hexagonal Nb4AlC3(0001)/orthorhombic AlGaN2(100) [wurtzite (11-20)] interface
functional: r2SCAN+rVV10 with HSE06 band edges
remark: this method failed a lab check: a barrier's change between two metals on one substrate
Schottky barrier height for electrons: 1.61 eV
Schottky barrier height for holes: 2.78 eV

Zn2SnGeP4 (space group I-4)
functional: r2SCAN
rms displacement of Zn along c at 298 K: 0.097 angstrom
rms thermal displacement of Zn atoms normal to the c axis at 298 K: 0.097 angstrom
rms displacement of Sn along c at 298 K: 0.083 angstrom
rms thermal displacement of Sn atoms normal to the c axis at 298 K: 0.085 angstrom
rms displacement of Ge along c at 298 K: 0.079 angstrom
rms thermal displacement of Ge atoms normal to the c axis at 298 K: 0.082 angstrom

cubic Cs2F6KMn
functional: r2SCAN+rVV10
remark: in the listed cell's axes, as a mean over any domains of the calculated I4/mmm structure
elastic stiffness c11: 81.6 GPa
elastic stiffness c12: 24.4 GPa
elastic stiffness c13: 24.4 GPa
elastic stiffness c33: 81.6 GPa
elastic stiffness c44: 16.0 GPa
elastic stiffness c66: 16.0 GPa

CIrMgNi2 (space group P4/mmm)
functional: r2SCAN
color coordinate L*: 75
CIELAB a*: 0.00
CIE 1976 b* coordinate: 6
chroma in the CIE L*a*b* colour space: 6

C6H6MnN4S2 (space group P2_1/c)
functional: HSE06
calculated min. direct gap: 4.47 eV

Al3GaP2Sb2 (space group C2)
functional: MS2
remark: doubtful: it includes the strain energy of another functional's geometry
E_f: -0.40 eV/atom

H6LiN3Na2 (space group P4_2/m), vanadium on the Li site
functional: r2SCAN with HSE06 band edges
remark: further charges may be stable
trap level Et − Ev (3+/2+): 0.76 eV
trap depth Ec − Et (3+/2+): 3.23 eV
trap level Et − Ev (2+/+): 2.65 eV
trap depth Ec − Et (2+/+): 1.33 eV
trap level Et − Ev (+/0): 3.79 eV

CaSe3Sn2 (space group Immm)
functional: r2SCAN+rVV10 shifted to the HSE06 gap
calculated offset of the absorption onset above the band gap: 0.24 eV
direct optical absorption onset E_onset at 10 μm⁻¹: 1.36 eV
absorption coefficient at 589 nm from direct transitions: 31 per μm
photovoltaic efficiency limit of a 0.5 μm film from direct optical transitions: 20.9 %

AlCdCl4 (space group P-1)
functional: HSE06+D3(BJ)
E_f: -1.47 eV/atom

C14H13BrN2OS (space group P-1)
functional: r2SCAN+rVV10
electron band mass: 18.00 mₑ

AlGaSe3 (space group Cc)
functional: r2SCAN
transverse sound velocity vt of the polycrystalline aggregate: 2.288 km/s
elastic Debye temperature θD: 256.5 K

SSe7Zn8 (space group F-43m), Zn vacancy defect (v_Zn), 16e site at (0.62, 0.62, 0.62), most favorable growth conditions for the defect
functional: r2SCAN with HSE06 band edges
energy of formation for net charge +2 with the electron chemical potential at the VBM: 1.84 eV
energy of formation for net charge +1 with the electron chemical potential at the VBM: 2.96 eV
energy of formation for net charge 0 with the electron chemical potential at the VBM: 2.42 eV
energy of formation for net charge -1 with the electron chemical potential at the VBM: 2.48 eV
energy of formation for net charge -2 with the electron chemical potential at the VBM: 3.48 eV

Ga2STe (space group P-3m1), freestanding sheet, number of layers: 1
functional: CHGNet 0.3.0+D3(BJ) (machine-learned potential)
cleaving energy: 0.41 J/m²

CaSe2 (space group Pna21)
functional: r2SCAN
electron band mass: 0.54 mₑ

AgGaS3Zn (space group Cm), (51-2) slab
functional: r2SCAN
γ_surf: 0.49 J/m²

Li3AlF6 (space group Pna21), interstitial H
functional: r2SCAN with HSE06 band edges
trap level Et − Ev (+/-): 6.72 eV
trap depth Ec − Et (+/-): 3.98 eV

1L PtSe2 supported on RhTe2
functional: r2SCAN+rVV10
ideal work of separation (unrelaxed): 0.386 J/m²
interfacial spacing: 3.08 angstrom
work function Φ of the contact: 5.18 eV
VL shift on addition of the two-dimensional layer: -0.240 eV

wurtzite GaN, S on the N site neighboring interstitial N (S_N–N_i)
functional: HSE06
remark: shallow levels aren't counted
lowest stable net charge: 0 e

spinel CdIn2O4
functional: r2SCAN
volume per atom: 13.9 Å³/atom
lab value: volume 13.75 Å³/atom (diffraction)

CuPd2Sn (space group Fm-3m), in the unit cell of HfPd2Sn
functional: HSE06
density of states within about 0.2 eV of the Fermi energy: 0.342 states/eV per atom
average Fermi velocity: 10.58 10⁵ m/s

FeGe2Mn (space group P2_1), (10-1) slab
functional: r2SCAN
work function φ: 4.66 eV

CuKS2SeTi (space group P2_1/m)
functional: r2SCAN
wavelength of the dip in R(λ): 420 nm
reflectance at the dip minimum: 21 %

Ca2Pt3Si4Ti (space group P-4m2)
functional: r2SCAN
Im ε_inter at ħω = 0.5 eV: 60
Im ε_inter at ħω = 0.75 eV: 36
Im ε_inter at ħω = 1 eV: 26
Im ε_inter at ħω = 1.25 eV: 21
Im ε_inter at ħω = 1.5 eV: 20
Im ε_inter at ħω = 2 eV: 25

As2BaO6 (space group P-31m), electrons in the conduction band
functional: r2SCAN + spin-orbit coupling
thermopower S with 1e+18 carriers/cm³ at 300 K: -400 μV/K
thermopower S with 1e+19 carriers/cm³ at 300 K: -210 μV/K
thermopower S with 1e+20 carriers/cm³ at 300 K: -68 μV/K